## tetragonal RbAgCl2 (P4/nmm)
RS-DDH results
computed minimum direct band gap: 5.370 eV

## LuN (F-43m)
PBEsol results
computed minimum direct band gap: 2.176 eV
measured: LuN (Fm-3m): smallest direct gap = 1.6 eV (optical interband edge)

## chalcopyrite ZnSnN2
HSE06 results
computed minimum direct band gap: 1.231 eV

## tetragonal RbIF (I4/mmm)
DSH results
computed minimum direct band gap: 4.447 eV